{"compound": "Bi14O16(SeO4)5", "space_group": "C2", "method": "r2SCAN", "atomic volume [Å3/atom]": 14.9}
{"compound": "CoCu4Al5", "space_group": "C2/m", "system": "(010) surface, 4.0 Å film", "method": "r2SCAN", "⟨dNN⟩ [Å]": 2.441, "slab thickness d between the centres of the outermost atoms [Å]": 2.236, "minimum atomic pair distance r_min [Å]": 2.399}
{"compound": "ZnxSn1−xO (x = 0.633)", "space_group": "P63mc", "system": "random solid solution", "method": "r2SCAN", "remark": "The cell didn't keep the structure that is given, since its atoms moved up to 1.8 Å from their sites, the atoms of one kind of site moved 0.42 Å together and it was strained by 6%, so its values are those of a distorted form", "atomic volume [Å3/atom]": 14.2}
{"compound": "ZnPt2O5", "space_group": "Pmn21", "system": "temperature: 300", "method": "HSE06", "κph at room temperature along the most thermally conductive direction, from the BTE at the HSE06 level [W m⁻¹ K⁻¹]": 57.03, "average isotopically pure lattice thermal conductivity at room temperature (BTE, HSE06) [W m⁻¹ K⁻¹]": 30.75, "4ph share of the total scattering rate of heat-carrying phonons at room temperature (HSE06 phonon BTE) [%]": 5.6, "cutoff MFP giving half of the total lattice thermal conductivity at room temperature by the BTE with the HSE06 hybrid functional [nm]": 117.2, "lattice thermal conductivity along the a axis at room temperature from the Boltzmann transport equation with HSE06 [W m⁻¹ K⁻¹]": 57.03, "bb component of the lattice thermal conductivity tensor at room temperature (BTE with HSE06 force constants) [W m⁻¹ K⁻¹]": 12.25}
{"compound": "SrMnO3 (110)/TiO2 (100) (P42/mnm) junction", "method": "r2SCAN+rVV10", "ideal work of separation (W_sep) [J/m²]": 1.83, "shortest distance across the interface [Å]": 1.83, "interfacial dipole [eV]": -1.04}
{"compound": "LiTlZrF6", "space_group": "P312", "method": "PBEsol", "calculated lowest direct band-gap energy E_dir [eV]": 5.668}
{"compound": "AgPd4O5", "space_group": "P42/m", "method": "r2SCAN", "shear modulus μ [GPa]": 28, "E [GPa]": 78}
{"compound": "Cu2TeSe3", "space_group": "Cc", "system": "conduction electrons", "method": "HSE06 with spin–orbit coupling", "300 K Seebeck coefficient when doped to 1e+18 carriers per cubic centimeter [uV/K]": -419, "300 K Seebeck coefficient when doped to 1e+19 carriers per cubic centimeter [uV/K]": -230, "300 K Seebeck coefficient when doped to 1e+20 carriers per cubic centimeter [uV/K]": -100, "300 K Seebeck coefficient when doped to 1e+21 carriers per cubic centimeter [uV/K]": -45}
{"compound": "Ta2Ru5Co", "space_group": "P4/mmm", "system": "+1.5% isotropic strain within the (100) plane", "method": "r2SCAN", "atomic volume [Å3/atom]": 14.3}
{"compound": "FeSi2", "space_group": "C2/m", "method": "r2SCAN", "E_form [eV per atom]": -0.15, "measured": "FeSi2 (Cmce): formation enthalpy = -81.17 kJ/mol"}
{"compound": "PbMn4S8", "space_group": "R-3m", "method": "HSE06", "calculated spin-resolved band gap (one channel) [eV]": 2.24}
{"compound": "Rb2ZnSiH6", "space_group": "P63mc", "method": "r2SCAN", "atomic volume [Å3/atom]": 20.6}
{"compound": "PaCoC", "space_group": "P42/mmc", "method": "r2SCAN", "E_form [eV per atom]": -0.24}
{"compound": "NiAgAs2", "space_group": "P-3m1", "method": "r2SCAN", "C11 [GPa]": 139, "C12 [GPa]": 117, "C13 [GPa]": 68.8, "C33 [GPa]": 145, "C44 [GPa]": 24.0, "C14 [GPa]": 4.9}
{"compound": "BiPO4", "space_group": "P21/m", "system": "zirconium replacing bismuth, in the growth environment that most promotes this defect", "method": "r2SCAN with HSE06 band edges", "E_form at the VBM (q = +1) [eV]": -1.94, "E_form at the VBM (q = 0) [eV]": 1.55, "E_form at the VBM (q = -1) [eV]": 6.20}
{"compound": "Sr4IrO6", "space_group": "R-3c", "method": "r2SCAN", "average linear thermal expansivity at room temperature [×10⁻⁶ K⁻¹]": 12.5, "mean CLTE, 300 K to 1000 K [×10⁻⁶ K⁻¹]": 13.5, "full-QHA average linear expansion coefficient α at room temperature [×10⁻⁶ K⁻¹]": 13.3, "electronic contribution to the CTE [×10⁻⁶ K⁻¹]": -0.1, "mean Gruneisen coefficient γ(300 K)": 1.60, "thermal pressure coefficient at room temperature [MPa/K]": 3.8}
{"compound": "KLaSnF6", "space_group": "P3", "method": "PET-MAD-S 1.6 (machine-learned potential)", "atomic volume [Å3/atom]": 15.6}
{"compound": "SrPd4In6", "space_group": "I-42m", "method": "r2SCAN", "interband part of Im ε(ω) at a photon energy of 3 eV": 11, "interband part of Im ε(ω) at a photon energy of 5 eV": 4.9}
{"compound": "SrMg3H8", "space_group": "Pm-3m", "method": "r2SCAN", "atomic volume [Å3/atom]": 10.6}
{"compound": "Bi7O5F11", "space_group": "C2", "system": "using the r²SCAN-relaxed structure", "method": "G0W0@r2SCAN", "calculated minimum direct band gap [eV]": 6.06, "measured": "band gap = 4.05 eV (UV-vis diffuse reflectance)"}
{"compound": "CaAg2F8", "space_group": "I422", "method": "r2SCAN", "E_form [eV per atom]": -2.04}
{"compound": "TiVAl2", "space_group": "P4/mmm", "method": "r2SCAN", "Ti 3d projected DOS at the Fermi level (states/eV per Ti atom)": 0.58, "V 3d projected DOS at the Fermi level (states/eV per V atom)": 0.80, "Al 3p projected DOS at the Fermi level (states/eV per Al atom)": 0.16}
{"compound": "Ba3Ca2Si2N6(001) slab", "space_group": "C2/c", "system": "terminated by Ba over N, from the bulk band edges", "method": "r2SCAN", "surface electron affinity χ [eV]": -0.04}
{"compound": "Rb3Au4", "space_group": "Cmcm", "method": "r2SCAN", "plasma frequency anisotropy ωp,mid/ωp,max along the principal axes": 0.62, "solar-weighted absorptance of a planar surface [%]": 58, "negative of the ratio of the real to the imaginary part of the permittivity at 1064 nm": 0.32, "reflectance at 1064 nm [%]": 43, "reflectivity difference ΔR between polarisations at λ = 1064 nm [points]": 46}